First-principles data

r²SCAN predicts that nitratine (NaNO3) (R-3c) has a distance to the convex hull of 0.0 meV atom⁻¹, a cohesive energy per atom of 3.88 eV/atom and a ρ_calc of 2.32 g/cc. When it is measured, the cohesive energy is 1795.4 kJ/mol (298 K) and the density is 2.26 g/cm³ (trigonal, single crystal).
r2SCAN+rVV10 gives Sr(111) deposited on ScN(001) (remark: this method failed its lab check) an ideal work of separation of 0.65 J/m2, a W_adh (upper limit 2 × metal surface energy) of 0.65 J/m2 and an equilibrium contact angle of 59 °.
r²SCAN gives Rh₆Cu₅Sb (Cmmm) a ρλ figure of merit along the worst transport axis of 12.0 ×10⁻¹⁶ Ω m² and a spin polarization of the current of 37 %.
HSE gives MgMo₅S₈ (F4̄3m) (fixed MgMo₅Se₈ cell) a theoretical E_g (direct) of 0.834 eV.
r2SCAN+U predicts that CoIrF6 (R-3) has a constant-volume specific heat capacity at 298 K of 0.448 kJ/(kg K).
r²SCAN predicts that TaSbO₄ (P1̄) has a theoretical E_g^dir (with SOC) of 2.95 eV. Experiment gives TaSbO4 (Pna21) a band gap of 3.7 eV (powder, diffuse reflectance).
r²SCAN gives NbRh₄Pt₄ (I4/mmm) (remark: metallic, and in good metals electrons carry most of the heat) a Pugh's ductility index (B/G) of 2.06, a longitudinal sound velocity of 5.30 km/s, a shear wave velocity of 2.88 km/s, an average sound speed v_avg of 3.21 km/s, a θ_Debye of 390 K and a minimum lattice thermal conductivity of 1.0 W/(m·K).
r²SCAN predicts that Ti2S3 (P63/mmc) has a G-modulus of 23 GPa and a modulus of elasticity of 56 GPa.